First-principles data

[r2SCAN] Tl7SbH12 in Pm: E_form = 0.1 eV/atom
[HSE06+D3] zvyagintsevite (Pd₃Pb): E_form = -0.5 eV/atom [expt.: formation enthalpy -118.4 kJ/mol (high-temperature direct synthesis calorimetry)]
[HSE06] LaAg3S3 in R-3: E_form = -1.0 eV/atom
[r2SCAN] ScTiAg in P4/nmm, tetragonal: E_form = -0.1 eV/atom
[r2SCAN+rVV10] BeCdAs₄ in F222, orthorhombic: E_form = -0.1 eV/atom
[PET-OMat-S (machine-learned potential)] TaMoCo₅Pt in P1, triclinic: E_form = -0.2 eV/atom
[r2SCAN] NbCoB in Pmma, orthorhombic: E_form = -0.6 eV/atom
[r2SCAN] Co4Si5 in P21/m: E_form = -0.4 eV/atom